DFT results

r2SCAN, from the Fermi surface run on dihafnium sulfide (space group P6_3/mmc, #194) finished: mean plasma frequency = 2.99 eV
r2SCAN+D4 run on RbKCl2F2 (space group Cmcm, #63) finished: ω_max(Γ) of the simulation cell = 433.8 cm-1, mixing enthalpy with respect to I4/mmm RbClF and I4/mmm KClF = 6.563 meV per atom
r2SCAN+rVV10 run on Bi2SSe2 (space group C2/m, #12), at 0.5 GPa finished: electron effective mass = 0.21 m_e
r²SCAN run on Zr4SiC2P (space group P-6m2, #187) finished: plasma frequency ω_p = 3.18 eV, Fermi velocity v_F (rms) = 4.14 ×10⁵ m/s, product of electrical resistivity ρ and carrier mean free path λ = 21.4 ×10⁻¹⁶ Ω m², minimum plasma frequency = 1.77 eV, maximum plasma energy ħω_p = 3.69 eV, best-axis ρλ = 16.4 ×10⁻¹⁶ Ω m²
r2SCAN+rVV10 shifted to the HSE06 gap run on PmBr2F (space group R3m, #160) finished: refractive index perpendicular to the c axis at 589 nm = 1.94, refractive index n in the crystallographic c direction at λ = 589 nm = 1.93
DD-RSH-CAM run on C2H6O6 (space group P2_1/c, #14), at 3 GPa finished: calculated min. direct gap = 8.496 eV
HSE run on FeGeOTe (space group Pbcm, #57) finished: calculated E_gap = 0.84 eV
r2SCAN+U run on alluaudite-type NaFe3P3O12 finished: mean atomic volume = 11.2 Å³/atom; vs observed: volume 11.54 Å³/atom (diffraction)
r²SCAN run on Al2NdGe2 (space group P-3m1, #164) finished: first-neighbor distance r(Al–Ge) = 2.54 angstrom, first-neighbor distance r(Nd–Ge) = 3.08 angstrom
HSE06 + SOC run on SnHgS (space group Cmcm, #63) finished: intrinsic Seebeck coefficient at 300 K = -16 μV/K, intrinsic Seebeck coefficient at 600 K = -18 μV/K, intrinsic Seebeck coefficient at 900 K = -16 μV/K
r²SCAN run on FeGa3 (space group P42/mnm), at 600 K finished: cubic force at classical thermal amplitudes (% of harmonic) = 20, percentage contribution of four-phonon processes to the scattering of heat-carrying phonons = 10, coherences' conductivity κ_C as a percentage of total lattice thermal conductivity = 11
r2SCAN+rVV10 run on CrZn3P4 (space group I-42m) finished: ΔH_f = -0.03 eV per atom